{"formula": "rhombohedral rubidium sodium bismuth bromide RbNa2BiBr6", "sg": "R3", "xc": "DD-PBE0", "calculated lowest direct band-gap energy E_dir [eV]": 5.676}
{"formula": "InP5", "sg": "Pmc21", "case": "holes", "xc": "HSE06 with spin–orbit coupling", "thermoelectric power at 600 K and a carrier density of 1e+18 cm⁻³ [uV/K]": 614, "thermoelectric power at 600 K and a carrier density of 1e+19 cm⁻³ [uV/K]": 417, "thermoelectric power at 600 K and a carrier density of 1e+20 cm⁻³ [uV/K]": 228, "thermoelectric power at 600 K and a carrier density of 1e+21 cm⁻³ [uV/K]": 93}
{"formula": "(100)-oriented monoclinic CSi7 surface", "sg": "C2/m", "case": "3.7 Å slab", "xc": "PBEsol", "density of electronic states g(E) within roughly 0.2 eV on either side of the Fermi level [states/eV per atom]": 0.519}
{"formula": "tetragonal Ac2O2Te", "sg": "I4/mmm", "xc": "r2SCAN", "E(VB) − E(VB−1) [eV]": 0.00}
{"formula": "trigonal MgBe5S2Te4", "sg": "P3m1", "case": "uniaxial strain ε = +1.5% along [0001]", "xc": "HSE06", "calculated E_g [eV]": 1.36}
{"formula": "cubic intermetallic Mg3Pd2Al", "sg": "Fd-3m", "xc": "r2SCAN", "real part of the dielectric function at 633 nm": -12, "imaginary dielectric function ε_2(633 nm)": 23}
{"formula": "hexagonal intermetallic LaPd6Ga4", "sg": "P-6m2", "xc": "r2SCAN", "imaginary part of the dielectric constant due to interband transitions at 3 eV": 12, "imaginary part of the dielectric constant due to interband transitions at 5 eV": 7.2}
{"formula": "cubic intermetallic Mg3Ca", "sg": "Fm-3m", "xc": "PET-OMAD-S (machine-learned potential)", "longitudinal acoustic velocity (polycrystalline average) [km s⁻¹]": 5.236, "polycrystalline transverse sound velocity [km s⁻¹]": 2.893, "Debye temperature (elastic) [K]": 326.9}
{"formula": "AuO", "sg": "C2/c", "xc": "r²SCAN with spin–orbit coupling", "remark": "The undoped crystal's own electrons and holes change the coefficient by 10 μV/K or more up to 10²⁰ per cm³ at 300 K, up to 10²¹ at 600 K and up to 10²¹ at 900 K, and the second set's often at heavier doping and lower temperature too. Those values, of which some even have their sign reversed, hang on the overlap, and on giving electrons and holes the same relaxation time. r2SCAN can close a real gap. HSE06 gives these bands a gap of 0.08 eV", "intrinsic conductivity per unit relaxation time (σ/τ) along the best-conducting principal axis at T = 300 K [×10¹⁸ per Ω m s]": 77, "intrinsic conductivity per unit relaxation time (σ/τ) along the best-conducting principal axis at T = 600 K [×10¹⁸ per Ω m s]": 97, "intrinsic conductivity per unit relaxation time (σ/τ) along the best-conducting principal axis at T = 900 K [×10¹⁸ per Ω m s]": 120, "intrinsic conductivity per relaxation time σ/τ at 300 K along the second most conductive axis [×10¹⁸ per Ω m s]": 27, "intrinsic conductivity per relaxation time σ/τ at 600 K along the second most conductive axis [×10¹⁸ per Ω m s]": 30, "intrinsic conductivity per relaxation time σ/τ at 900 K along the second most conductive axis [×10¹⁸ per Ω m s]": 33}
{"formula": "rhombohedral Y8CAs3Te3", "sg": "R-3m", "xc": "r²SCAN+rVV10", "imaginary part of the dielectric constant due to interband transitions at 0.5 eV": 16, "imaginary part of the dielectric constant due to interband transitions at 0.75 eV": 3.7, "imaginary part of the dielectric constant due to interband transitions at 1 eV": 5.1, "imaginary part of the dielectric constant due to interband transitions at 1.25 eV": 5.5, "imaginary part of the dielectric constant due to interband transitions at 1.5 eV": 5.6, "imaginary part of the dielectric constant due to interband transitions at 2 eV": 4.2}
{"formula": "triclinic KPuO2(AsO4)", "sg": "P-1", "xc": "r²SCAN shifted to the HSE06 gap", "principal refractive index at 589 nm (axis inclined 14° to c)": 1.73, "refractive index n at 33° from [010] (λ = 589 nm)": 1.77, "index of refraction at 52° to the a-axis for a wavelength of 589 nm": 1.81}
{"formula": "monoclinic thallium lanthanum chloride TlLa2Cl7", "sg": "C2/m", "xc": "r²SCAN+rVV10", "E above hull [meV atom⁻¹]": 110, "cohesive energy of the solid [eV per atom]": 4.44, "crystallographic density D_x [g/cm³]": 3.62, "energy of formation including the spin-orbit interaction [eV per atom]": -2.421}
{"formula": "hexagonal MnNiGa", "xc": "r2SCAN", "spectral reflectance R(λ) at 450 nm [%]": 48, "spectral reflectance R(λ) at 550 nm [%]": 53, "spectral reflectance R(λ) at 633 nm [%]": 52, "spectral reflectance R(λ) at 650 nm [%]": 52}
{"formula": "triclinic ruthenium arsenide RuAs4", "sg": "P-1", "xc": "r²SCAN shifted to the HSE06 gap", "calculated optical absorption onset relative to E_g [eV]": 0.32, "direct-transition absorption onset at α = 10 × 10⁴ cm⁻¹ [eV]": 1.81, "589 nm absorption coefficient due to k-conserving transitions [per μm]": 22, "ideal solar cell efficiency η (thickness L = 0.5 μm, direct absorption) [%]": 23.5}
{"formula": "tetragonal intermetallic YZrPt6", "sg": "P4/mmm", "xc": "r2SCAN", "Drude plasma energy ħΩ_p [eV]": 3.64, "rms Fermi velocity ⟨v_F²⟩^(1/2) [×10⁵ m/s]": 4.53, "resistivity–mean free path product (ρλ) [×10⁻¹⁶ Ω m²]": 19.1, "lowest plasma frequency ω_p [eV]": 3.40, "maximum Drude plasma frequency [eV]": 3.75, "ρ_0λ along the best axis [×10⁻¹⁶ Ω m²]": 18.4}
{"formula": "orthorhombic intermetallic CaRhAl", "sg": "Pnma", "xc": "r2SCAN", "electric field gradient (EFG) V_zz at calcium nuclei [×10²¹ V/m²]": 1.67, "Ca quadrupolar asymmetry parameter η_Q": 0.50, "modulus of the calcium nuclear quadrupole coupling e²Qq/h [MHz]": 1.65, "frequency of the uppermost Ca NQR line [MHz]": 0.344, "electric field gradient (EFG) V_zz at rhodium nuclei [×10²¹ V/m²]": -4.05, "Rh quadrupolar asymmetry parameter η_Q": 0.54}
{"formula": "monoclinic thallium silver zinc chloride TlAgZn2Cl6", "sg": "C2/c", "xc": "r²SCAN+rVV10", "occupied Zn 3d band centre relative to the VBM [eV]": -5.96, "occupation n_3p per Cl atom": 5.6, "occupied Cl 3p band centre relative to the VBM [eV]": -2.54}
{"formula": "Ba(110)/Si-ended CoSi(111) (FeSi type) interface", "xc": "r²SCAN+rVV10", "remark": "this method failed its lab check", "work of separation [J/m^2]": 2.48, "adhesion work (no more than twice the surface energy of the metal) [J/m^2]": 0.80, "contact angle θ [°]": 0}
{"formula": "orthorhombic palladium disulfide", "case": "at the r2SCAN geometry", "xc": "DD-RSH-CAM with spin-orbit coupling", "calculated E_g [eV]": 1.37, "experiment": "band gap 0.7 eV"}
{"formula": "HfTiN2", "sg": "P4/mmm", "xc": "r2SCAN", "bulk modulus [GPa]": 283}
{"formula": "monoclinic AuNb4P2S20", "sg": "C2/c", "xc": "r²SCAN+rVV10", "magnetic moment [Bohr magnetons per atom]": 0.04}
{"formula": "orthorhombic radium beryllium hydride RaBeH4", "sg": "Ama2", "xc": "HSE06", "calculated minimum direct band gap [eV]": 4.79, "calculated energy gap including spin-orbit interaction [eV]": 4.69, "calculated direct gap E_g,dir with spin-orbit coupling included [eV]": 4.76}
{"formula": "cubic intermetallic PdAl2", "sg": "Fm-3m", "xc": "isotropic Eliashberg theory in r²SCAN", "T_c from the isotropic Eliashberg equations using r2SCAN with any SOC correction applied [K]": 0.4}
{"formula": "(2-1-13)-oriented rhombohedral lithium cerium oxide Li8CeO6 surface", "sg": "R-3", "xc": "r2SCAN", "surface formation energy [J/m^2]": 0.72}